At the r2SCAN+rVV10 level, FrRb<sub>2</sub>Br<sub>3</sub> [#164] shows a distance to the convex hull of 24 meV/atom, a density of 4.06 g cm⁻³ and a spin-orbit-corrected formation energy per atom of -1.961 eV atom⁻¹.
According to r2SCAN+rVV10, CaMgAsI [#166] has a distance to the convex hull of 5 meV/atom, an atomisation energy per atom of 3.53 eV atom⁻¹, a density of 3.78 g cm⁻³ and a spin-orbit-corrected formation energy per atom of -1.391 eV atom⁻¹.
At the r2SCAN+rVV10 level, C<sub>8</sub>H<sub>14</sub>MgN<sub>4</sub>O<sub>8</sub> [#14] shows a distance to the convex hull of 115 meV/atom, an atomisation energy per atom of 4.71 eV atom⁻¹ and a density of 1.72 g cm⁻³.
At the DFT-r2SCAN level, TlAgS [Pnma] shows a distance to the convex hull of 13 meV/atom, an atomisation energy per atom of 2.92 eV atom⁻¹, a density of 7.84 g cm⁻³ and a spin-orbit-corrected formation energy per atom of -0.242 eV atom⁻¹. Measurements on it find a formation enthalpy of -72.91 kJ/mol (298 K, EMF).